Calculated properties

We ran PW91 on tetragonal SrTiO3 and found that its computed minimum vertical band gap is 1.998 eV. Measurements on it find a band gap of 3.26 eV (perovskite, single crystal, 3 K, optical absorption).
When rutile MgF2 (space group P42/mnm) (at a pressure of 6 GPa) is calculated with GGA-PBE, the computed minimum vertical band gap is 7.222 eV. When MgF2 (P42/mnm) at ambient pressure is measured, the band gap is 12.0 eV.
When Ga1 Hg1 In1 Se4 (space group Aem2) is calculated with PBE0@PBE, the computed minimum vertical band gap is 1.840 eV.
When Ge11Si (space group Cm) is calculated with DFT-LDA (remark: doubtful: the gap is so narrow that the bands may be crossed or inverted), the computed minimum vertical band gap is 0.073 eV.
We ran GGA-PBE on zincblende ZnO ([110] axis strained by +2.4%, remaining dimensions unchanged) and found that its computed minimum vertical band gap is 0.560 eV. Experimentally, unstrained ZnO (zinc blende, F-43m) has a band gap of 3.27 eV.
When Ge1 Pd1 Ti1 (space group F-43m) (at a pressure of 10 GPa) is calculated with GW (G0W0@PBE), the computed minimum vertical band gap is 2.032 eV.
When pyrite FeS2 (space group Pa-3) is calculated with HSE06 hybrid DFT, the computed minimum vertical band gap is 1.859 eV.
We ran PBE0@PBE on Ge1 Pt1 Zr1 (space group F-43m) (biaxially strained by +1% in the (111) plane) and found that its computed minimum vertical band gap is 3.012 eV.